Simulation summary

NaNbSe2 in No. 194 / LAK / volume per atom: 21.1 A^3/atom; vs measured: volume 20.10 Å³/atom (diffraction)
Bi2STl2 in No. 164 / r2SCAN+rVV10 / volume per atom: 33.6 A^3/atom
Ge2Si2TaW in No. 123 / MACE-MPA-0 (machine-learned potential) / volume per atom: 14.8 A^3/atom
Ca4In3N3Sr2 in No. 63 / r2SCAN+rVV10 / volume per atom: 23.2 A^3/atom
K3NbSe4 in No. 217 / r2SCAN+rVV10 / volume per atom: 31.3 A^3/atom
Br6MnTi2 in No. 12 / r2SCAN+U / volume per atom: 28.8 A^3/atom
Ge2O8SiZr in No. 5 / GGA-PBEsol / volume per atom: 16.8 A^3/atom
Ag2BeO4Si in No. 21 / r²SCAN / volume per atom: 11.8 A^3/atom
WMoN2 in P-6m2 / PET-OMAD-S (machine-learned potential) / volume per atom: 10.0 A^3/atom
AgAu2Br3 in Cmme / vdW-DF-cx / volume per atom: 26.5 A^3/atom
Mg2Na in No. 63 / GGA-PBEsol / volume per atom: 25.5 A^3/atom
BaAgAs in P63/mmc / PET-OMAD-S (machine-learned potential) / volume per atom: 26.9 A^3/atom; vs measured: volume 27.32 Å³/atom (diffraction)
tetragonal PTO / LAK / volume per atom: 13.8 A^3/atom; vs measured: volume 12.68 Å³/atom (298 K, diffraction)
fcc copper, (001) plane strained biaxially by -1.6% / RPBE / volume per atom: 12.3 A^3/atom; vs measured: unstrained Cu (Fm-3m): volume 11.83 Å³/atom (diffraction)
TiTeS in P3m1 / rev-vdW-DF2 / volume per atom: 23.5 A^3/atom
B1 lead(II) sulfide / r²SCAN / volume per atom: 26.7 A^3/atom; vs measured: volume 25.91 Å³/atom (150 K, diffraction)
Cl6MnMo in No. 1 / r2SCAN+U / volume per atom: 26.4 A^3/atom
Cd3N2 in R-3c / r²SCAN / volume per atom: 15.6 A^3/atom
ClNa3O in No. 148 / r²SCAN / volume per atom: 19.8 A^3/atom; vs measured: ClNa3O (Pm-3m): volume 18.18 Å³/atom (diffraction)
H2Pd2Pt in No. 71 / r²SCAN / volume per atom: 10.6 A^3/atom
antiperovskite Ca3NSb / PBE+D3(BJ) / volume per atom: 22.4 A^3/atom; vs measured: volume 22.87 Å³/atom (diffraction)
AuCuF6K2 in No. 139 / r²SCAN / volume per atom: 15.3 A^3/atom
PdSn3Sr in No. 107 / r²SCAN / volume per atom: 26.3 A^3/atom; vs measured: volume 25.77 Å³/atom (diffraction)
yttrium palladium borocarbide in No. 139 / r²SCAN / volume per atom: 12.7 A^3/atom
InBN2 in P-4m2 / PET-OMAD-S (machine-learned potential) / volume per atom: 9.9 A^3/atom
barium monosilicide in No. 63 / PET-OMat-S (machine-learned potential) / volume per atom: 32.0 A^3/atom; vs measured: volume 30.97 Å³/atom (diffraction)
HfSiC2 in P3m1, +1.6% biaxial strain in the (0001) plane / GGA-PBEsol / volume per atom: 13.2 A^3/atom
Ba3BiIn5Sr2 in No. 187 / r²SCAN / volume per atom: 35.5 A^3/atom
Ca2CdP2 in No. 36 / HSE / volume per atom: 23.9 A^3/atom; vs measured: volume 23.95 Å³/atom (296 K, diffraction)
CaGaGeH in No. 156 / GGA-PBEsol / volume per atom: 17.0 A^3/atom; vs measured: volume 17.90 Å³/atom (diffraction)
diamond cubic silicon / spline MEAM (force field) / volume per atom: 20.0 A^3/atom; vs measured: volume 20.02 Å³/atom (298 K, diffraction)
BaCu2S2 in No. 139 / AM05 / volume per atom: 18.6 A^3/atom; vs measured: BaCu2S2 (Pnma): volume 19.67 Å³/atom (diffraction)